compound & symmetry & case & theory & remark & result & measured \\
\hline
In₅AuY & P4/mmm & - & r²SCAN & - & energy above the convex hull 67 meV/atom; atomization energy per atom 3.16 eV atom⁻¹; Fermi-level density of states 0.36 per eV per atom; γ_bare 6.02 mJ/(mol K²); theoretical density 8.36 g/cm^3; heat of formation with spin-orbit effects included -0.377 eV atom⁻¹ & - \\
RhTiSc & P4/nmm & - & r²SCAN & - & energy above the convex hull 80 meV/atom; atomization energy per atom 5.35 eV atom⁻¹; Fermi-level density of states 0.54 per eV per atom; γ_bare 3.84 mJ/(mol K²); theoretical density 6.33 g/cm^3 & - \\
SrB₂S₄ & P2₁/c & - & r²SCAN & - & vibrational entropy at 50 K 14.7 J/(mol K); vibrational entropy at 100 K 45.5 J/(mol K); vibrational entropy at 200 K 104.3 J/(mol K); vibrational entropy at 298 K 153.3 J/(mol K); vibrational entropy at 600 K 258.3 J/(mol K); vibrational entropy at 1000 K 343.0 J/(mol K) & - \\
Al₂Zn₂Ni₃ & R3̄m & - & r²SCAN & - & energy above the convex hull 58 meV/atom; atomization energy per atom 3.86 eV atom⁻¹; Fermi-level density of states 0.29 per eV per atom; γ_bare 4.76 mJ/(mol K²); theoretical density 6.71 g/cm^3 & - \\
Co2GaAl & P4/mmm & - & r²SCAN & - & lowest zone-center optical phonon frequency (negative if imaginary) 201.7 cm-1; average linear CTE at room temperature 9.647 ×10⁻⁶ K⁻¹; Grüneisen constant γ at room temperature 1.772; heat capacity C_p at room temperature 91.16 J/(mol K); S at 298.15 K 96.52 J/(mol K) & - \\
rhombohedral BaTiO3 & R3m & at 15 GPa & PET-OMAD-S (machine-learned potential) & - & lowest zone-center optical phonon frequency (negative if imaginary) 135.7 cm-1; average linear CTE at room temperature 9.742 ×10⁻⁶ K⁻¹; linear thermal expansivity normal to the c-axis at room temperature 9.847 ×10⁻⁶ K⁻¹; α_c at room temperature 9.531 ×10⁻⁶ K⁻¹; Grüneisen constant γ at room temperature 2.450; heat capacity C_p at room temperature 100.75 J/(mol K) & BaTiO3 (P4mm) at ambient pressure: linear thermal expansion coefficient 6 10⁻⁶/K (273 to 323 K), linear thermal expansion coefficient 15.7 10⁻⁶/K (single crystal, in the basal plane, 277 to 293 K), linear thermal expansion coefficient 6.4 10⁻⁶/K (along c), heat capacity 102.5 J/(mol K) (298 K); BaTiO3 (tetragonal perovskite, P4mm) at ambient pressure: Grüneisen parameter 1 (293 K) \\
a-SiN (atomic ratio Si:N = 80:20, 2.373 g/cc) & - & - & r²SCAN+rVV10 & a learned potential made the glass & vibrational entropy at 300 K 2.09 k_B per atom; zero-point vibrational energy (ZPVE) 73.3 meV/atom & - \\
PtPd₂Fe & P4/mmm & - & r²SCAN & - & energy above the convex hull 3 meV/atom; atomization energy per atom 4.85 eV atom⁻¹; Fermi-level density of states 0.62 per eV per atom; γ_bare 5.84 mJ/(mol K²); theoretical density 13.29 g/cm^3; heat of formation with spin-orbit effects included -0.204 eV atom⁻¹ & - \\
In₃Zr₁₂Hf & P4/mmm & - & r²SCAN & - & energy above the convex hull 24 meV/atom; atomization energy per atom 5.32 eV atom⁻¹; Fermi-level density of states 0.93 per eV per atom; γ_bare 35.2 mJ/(mol K²); theoretical density 7.43 g/cm^3; heat of formation with spin-orbit effects included -0.208 eV atom⁻¹ & - \\
TiHf₃C₂N₂ & Cmmm & - & PBEsol+DMFT & - & Sommerfeld coefficient γ 5.720 mJ/(mol K²) & - \\
Ba4Mn3O7(BO3) & Amm2 & - & r²SCAN+U & - & Cv (T = 50 K) 72 J/(mol K); Cv (T = 100 K) 176 J/(mol K); Cv (T = 200 K) 299 J/(mol K); Cv (T = 298 K) 356 J/(mol K); Cv (T = 600 K) 418 J/(mol K); Cv (T = 1000 K) 436 J/(mol K) & - \\
RuNiBa₂O₆ & R3̄m & - & r²SCAN+U & - & energy above the convex hull 31 meV/atom; Fermi-level density of states 0.64 per eV per atom; γ_bare 15.0 mJ/(mol K²); theoretical density 6.56 g/cm^3 & - \\
TaIrSi & Pnma & - & a learned potential, quasi-harmonic to first order, at constant pressure, on a structure that the potential relaxed and DFT didn't & - & heat capacity at constant pressure at 300 K by a learned potential 67.2 J/(mol K) & - \\
Ba2MgAs2 & Cmc21 & - & r²SCAN+rVV10 & - & Cv (T = 50 K) 53.5 J/(mol K); Cv (T = 100 K) 93.0 J/(mol K); Cv (T = 200 K) 114.5 J/(mol K); Cv (T = 298 K) 120.0 J/(mol K); Cv (T = 600 K) 123.5 J/(mol K); Cv (T = 1000 K) 124.5 J/(mol K) & - \\
CeNaK₂F₈ & I4̄m2 & - & r²SCAN & - & energy above the convex hull 78 meV/atom; atomization energy per atom 4.31 eV atom⁻¹; Fermi-level density of states 0.54 per eV per atom; γ_bare 15.2 mJ/(mol K²); theoretical density 3.36 g/cm^3 & - \\
NbPd6Zn & P4/mmm & - & r²SCAN & - & energy above the convex hull 0.0 meV/atom; atomization energy per atom 4.52 eV atom⁻¹; Fermi-level density of states 0.37 per eV per atom; γ_bare 7.04 mJ/(mol K²); theoretical density 11.09 g/cm^3 & - \\
Ba4RhO6 & I4/mmm & - & r²SCAN & - & energy above the convex hull 15 meV/atom; atomization energy per atom 5.16 eV atom⁻¹; Fermi-level density of states 0.24 per eV per atom; γ_bare 6.3 mJ/(mol K²); theoretical density 6.45 g/cm^3 & - \\
LaCuFeO4(O2) & P1 & - & r²SCAN+U & - & Cv (T = 50 K) 36.9 J/(mol K); Cv (T = 100 K) 85.5 J/(mol K); Cv (T = 200 K) 145.8 J/(mol K); Cv (T = 298 K) 176.4 J/(mol K); Cv (T = 600 K) 208.8 J/(mol K); Cv (T = 1000 K) 217.8 J/(mol K) & - \\
CsLaZnTe3 & Cmcm & - & r²SCAN+rVV10 & - & Cv (T = 50 K) 87.6 J/(mol K); Cv (T = 100 K) 126.6 J/(mol K); Cv (T = 200 K) 143.4 J/(mol K); Cv (T = 298 K) 146.4 J/(mol K); Cv (T = 600 K) 148.8 J/(mol K); Cv (T = 1000 K) 149.4 J/(mol K) & - \\
Sn₃Ir₄MgCa₂ & P4̄m2 & - & r²SCAN & - & energy above the convex hull 52 meV/atom; atomization energy per atom 4.92 eV atom⁻¹; Fermi-level density of states 0.41 per eV per atom; γ_bare 9.6 mJ/(mol K²); theoretical density 9.77 g/cm^3; heat of formation with spin-orbit effects included -0.481 eV atom⁻¹ & - \\
rock-salt ScS & Fm-3m & - & r²SCAN with the coupling to phonons & - & electronic heat capacity coefficient γ_el (r2SCAN functional) 4.56 mJ/(mol K²) & Sommerfeld coefficient 5.16 mJ/(mol K²) (below 9 K, from the specific heat, on a polycrystal) \\
TaV2N & C2/m & - & PBEsol+DMFT & - & Sommerfeld coefficient γ 7.100 mJ/(mol K²) & - \\
AuGa & Pnma & - & r²SCAN & - & energy above the convex hull 0.0 meV/atom; atomization energy per atom 3.35 eV atom⁻¹; Fermi-level density of states 0.24 per eV per atom; γ_bare 1.16 mJ/(mol K²); theoretical density 12.48 g/cm^3; heat of formation with spin-orbit effects included -0.236 eV atom⁻¹ & - \\
Cu₄PtPd₃ & P4/mmm & - & r²SCAN & - & energy above the convex hull 16 meV/atom; atomization energy per atom 4.32 eV atom⁻¹; Fermi-level density of states 0.55 per eV per atom; γ_bare 10.40 mJ/(mol K²); theoretical density 11.98 g/cm^3; heat of formation with spin-orbit effects included -0.118 eV atom⁻¹ & - \\
IrTe₆Cl₃ & R3̄c & - & r²SCAN+rVV10 & - & Cv (T = 50 K) 106 J/(mol K); Cv (T = 100 K) 189 J/(mol K); Cv (T = 200 K) 231 J/(mol K); Cv (T = 298 K) 241 J/(mol K); Cv (T = 600 K) 247 J/(mol K); Cv (T = 1000 K) 249 J/(mol K) & - \\
CaAs2O6 & P-31m & - & r²SCAN, harmonic & - & upper edge divided by lower edge of the lowest-frequency gap in the r2SCAN phonon spectrum (set to 1 without a gap) 1; r2SCAN ZPE 81.2 meV/atom; harmonic vibrational entropy at 298 K from r2SCAN 134.1 J/(mol K) & - \\
InZn₄Ca₅ & P4/mmm & - & r²SCAN & - & energy above the convex hull 46 meV/atom; atomization energy per atom 2.17 eV atom⁻¹; Fermi-level density of states 0.59 per eV per atom; γ_bare 13.9 mJ/(mol K²); theoretical density 3.81 g/cm^3 & - \\
PdLaGe₂ & Cmcm & - & r²SCAN & - & vibrational entropy at 50 K 20.4 J/(mol K); vibrational entropy at 100 K 60.4 J/(mol K); vibrational entropy at 200 K 118.4 J/(mol K); vibrational entropy at 298 K 156.0 J/(mol K); vibrational entropy at 600 K 224.4 J/(mol K); vibrational entropy at 1000 K 275.2 J/(mol K) & - \\
Rh₃Y₂Si & P6₃/mmc & - & PBEsol+DMFT & - & Sommerfeld coefficient γ 11.190 mJ/(mol K²) & - \\
Cu4Au5In & P4/mmm & - & r²SCAN & - & energy above the convex hull 35 meV/atom; atomization energy per atom 3.57 eV atom⁻¹; Fermi-level density of states 0.28 per eV per atom; γ_bare 6.6 mJ/(mol K²); theoretical density 14.47 g/cm^3; heat of formation with spin-orbit effects included -0.073 eV atom⁻¹ & - \\
In₂Mg₅Ca & Immm & - & r²SCAN & - & energy above the convex hull 29 meV/atom; atomization energy per atom 2.12 eV atom⁻¹; Fermi-level density of states 0.36 per eV per atom; γ_bare 6.88 mJ/(mol K²); theoretical density 3.31 g/cm^3 & - \\
Al₃NiCa₃Si₂ (101̄0) surface & P6̄2m & 17.7 Å film & PBEsol+DMFT & - & Sommerfeld coefficient γ 12.717 mJ/(mol K²) & - \\